Calculated properties

compound; symmetry; case; expt.; method; cell volume per atom [Å^3/atom]
Ti3Ir2Pd; P4/mmm; -; -; DFT-r2SCAN; 15.1
NbAu2; P6/mmm; -; volume = 16.69 Å³/atom (diffraction); DFT-r2SCAN; 17.2
Ta3Si; I-4; -; -; DFT-HSE06; 16.8
ordered Ba1.5Sr1.5Sn0.5Ge1.5Pb; C2; -; -; PET-OMAD-S (machine-learned potential); 33.8
Y2Cu4Zn5; Immm; -; -; DFT-r2SCAN; 16.4
Fr3Bi; P63/mmc; -; -; PET-MAD-S 1.6 (machine-learned potential); 59.1
Li2CoGeS4; Pc; -; -; DFT-r2SCAN; 19.8
Ti4WCu3; P4/mmm; -; -; EAM (force field); 15.3
ordered Ga0.2In0.8As; Imm2; -; -; PET-OMat-S (machine-learned potential); 28.4
La2Zr2O5Te2; I4/mmm; -; -; DFT-r2SCAN; 21.2
Hf3SiO8; I-42m; -; -; DFT-r2SCAN; 10.6
Pd8Au2In; C2/m; -; -; DFT-r2SCAN; 15.7
La6RhIr2; C2/c; -; -; DFT-r2SCAN; 33.2
IrAl2; Fm-3m; -; -; DFT (LDA); 16.4
Ca2Zn4InAl3; P-4m2; -; -; DFT-r2SCAN; 20.1
Cu3PSe4 (copper selenophosphate); Pmn21; under uniaxial strain of +1% in the [100] direction; unstrained Cu3PSe4 (Pmn21): volume = 20.45 Å³/atom (diffraction); SevenNet-l3i5 (machine-learned potential); 21.0